Calculations on orthorhombic InZrPt2 [Pmmn] with r2SCAN yield an average volume per atom of 18 Å3/atom.
Calculations on LiEu(SO4)2 [P-4n2] with r2SCAN yield an average volume per atom of 15 Å3/atom. When LiEu(SO4)2 (Pnn2) is measured, the volume is 13.51 Å³/atom (diffraction).
Calculations on Pt7Ni5 [Pmm2] (+1% biaxial strain in the (010) plane) with r2SCAN yield an average volume per atom of 14 Å3/atom.
Calculations on Heusler AlTaCo2 with r2SCAN yield an average volume per atom of 13 Å3/atom.
Calculations on monoclinic Ta2Ho2C3 [C2/m] with r2SCAN yield an average volume per atom of 15 Å3/atom.
Calculations on BaPd4CuSb2 [R-3m] with r2SCAN yield an average volume per atom of 21 Å3/atom.
Calculations on trigonal AlSiO3 [P-31m] with HISS yield an average volume per atom of 11 Å3/atom.
Calculations on cubic HfMg2O4 [Fd-3m] (at a pressure of 4 GPa) with PET-MAD-S 1.6 (machine-learned potential) yield an average volume per atom of 11 Å3/atom.